r²SCAN predicts that BaPtTaO6 (P312) has a Ba 5d partial density of states at the Fermi level per eV per Ba atom of 0.019, a Pt 5d partial density of states at the Fermi level per eV per Pt atom of 0.49, a Ta 5d partial density of states at the Fermi level per eV per Ta atom of 0.027 and an O 2p partial density of states at the Fermi level per eV per O atom of 0.13.
r2SCAN+rVV10 with HSE06 band edges gives a silicon dopant on an aluminum site in MgInAlTe4 (I-4) (in the growth that favours it most) a formation energy at the VBM for charge state +1 of -0.38 eV and a formation energy at the VBM for charge state -1 of 3.22 eV.
PBEsol predicts that SeO2 (Fdd2) has a lowest q = 0 optical phonon frequency ν_opt (minus sign if imaginary) of 23.90 cm-1.
r²SCAN gives Hf2N (Pnnm) a CIELAB lightness L* of 70, a CIELAB a* (+ red, − green) of 6, a CIELAB b* of 3 and a C*_ab of 7.
PBEsol predicts that an aluminum dopant on a nickel site (next to 9 Ni and 3 Pd) in Pt2PdNi4 (R3m) (25% Al) has a density of states within about 0.4 eV of the Fermi energy of 1.248 states/eV per atom, a spin polarisation near the Fermi level of -33.19 %, a total spin moment per cell of 1.824 Bohr magnetons and a max. atomic spin moment m_s of 0.676 Bohr magnetons.
r²SCAN gives NaMgZnF6 (P4_2nm) an on-site magnetic moment m_Zn of 0.27 Bohr magnetons.
r²SCAN gives CaCl2-type PtO2 a calculated band gap E_g of 0.83 eV. When PtO2 (P-3m1) is measured, the band gap is 1.3 eV (film, optical).
HSE06+D3 gives HfPtS4 (P-3m1) (-2% biaxial strain in the (0001) plane) a lowest q = 0 optical phonon frequency ν_opt (minus sign if imaginary) of 21.96 cm-1.
r²SCAN predicts that ThNiAl (P-62m) has a V_zz(Th) of 31.4 ×10²¹ V/m², an electric field gradient asymmetry η at the thorium nucleus of 0.93, a magnitude of the Th quadrupole coupling constant of 2358 MHz, a highest Th NQR frequency of 631 MHz, a V_zz(Al) of 0.61 ×10²¹ V/m² and an electric field gradient asymmetry η at the aluminum nucleus of 0.96.
r²SCAN predicts that ScNi6In6 (Immm) has a C11 of 200 GPa, a C12 of 74.0 GPa, a C13 of 85.0 GPa, a C22 of 247 GPa, a C23 of 73.1 GPa and a C33 of 209 GPa.
r²SCAN predicts that GdBeScO4 (Pnma) (remark: the magnetic order is undecided) has a magnetization M of 1.00 μB per atom.
r²SCAN gives palmierite-type Ba3Nb2O8 an in-plane strain for the best match to a 4H-SiC(0001) substrate without symmetry breaking of 1.6 %, a minimum coincidence cell area A_min on 4H-SiC(0001) for a misfit of at most 2% of 33 Å², an epitaxial strain on 4H-SiC(0001) at the optimal symmetry-conserving simple lattice match of 1.6 % and a misfit strain for the best simple match to 4H-SiC(0001) of 1.6 %.
r2SCAN+rVV10 predicts that a Ga7Te10(11-20) slab (R32) (top layer Te, then 2 Te, from the bulk band edges) has a conduction band minimum below the vacuum level of 3.93 eV.
r²SCAN gives La2MgIr3Al4 (P-4m2) an electronic DOS at the Fermi energy of 0.74 per eV per atom.
HSE06 with spin–orbit coupling gives the Ge/AlAs0.5P0.5 interface (substrate: GaAs(110)) a band offset VBM(Ge) − VBM(AlAs0.5P0.5) of 1.43 eV, a calculated band gap E_g of Ge of 0.711 eV and a calculated band gap E_g of AlAs0.5P0.5 of 2.00 eV.
optB88-vdW gives PtSeTe (P-3m1) a lowest q = 0 optical phonon frequency ν_opt (minus sign if imaginary) of 32.57 cm-1.